DFT results

Calculations on intermetallic Co$_{5}$NiPt$_{3}$ (space group P31m, trigonal) with PET-OMat-S (machine-learned potential) yield a V/N of 12.8 Å³/atom.
With r2SCAN, we obtain for the lithium silver gold antimonide Li$_{2}$AgAuSb$_{4}$ (space group P1, triclinic) a V/N of 25.7 Å³/atom.
With LAK, we obtain for tetragonal thallium indium ditelluride a V/N of 37.6 Å³/atom. In experiments on it, the volume is 32.38 Å³/atom (diffraction).
With PBEsol, we obtain for ordered Cd$_{0.625}$Hg$_{0.375}$S (space group P3m1, trigonal) a V/N of 25.0 Å³/atom.